Measured properties

| composition | volume of the unit cell, experimental |
|---|---|
| K3NaFeCl6 (R-3c, hexagonal axes, Z = 6, 84 K, diffraction) | 1694 Å³, or 25.66 Å³ per atom |
| ThAgPO (P4/nmm, Z = 2) | 137.7 Å³, or 17.22 Å³ per atom |
| Y5Ga3 (P4/ncc, Z = 4, diffraction) | 827.4 Å³, or 25.85 Å³ per atom |
| YB6O12 (R3c, hexagonal axes, Z = 6, 100 K, diffraction) | 1241 Å³, or 10.89 Å³ per atom |